DFT results

Formula	Space group	Functional	Result	expt.
In3MoO7	P21	r2SCAN+U	J_s 0.087 T	-
Sr₅Zn₂Sn	I4/mcm	DFT (r2SCAN)	J_s 0.030 T; P(E_F) 35 %	-
Y2Mn2O7	Fd-3m	r2SCAN+U	J_s 0.57 T	saturation moment per atom = 0.4818 μB (powder, 5 K, magnetization versus field)
AcPa₂O₆	P-3m1	DFT (r2SCAN)	J_s 0.089 T; P(E_F) 100 %	-
lutetium manganite (LuMnO₃)	P6₃cm	r2SCAN+U	J_s 0.26 T	-
CrTiS₄	C2/m	r2SCAN+rVV10	J_s 0.23 T; P(E_F) 63 %	-
CrPuO3	Pnma	r2SCAN+U	J_s 1.02 T	-
Cs₂BaNpF₈	I-4m2	DFT (r2SCAN)	J_s 0.14 T	-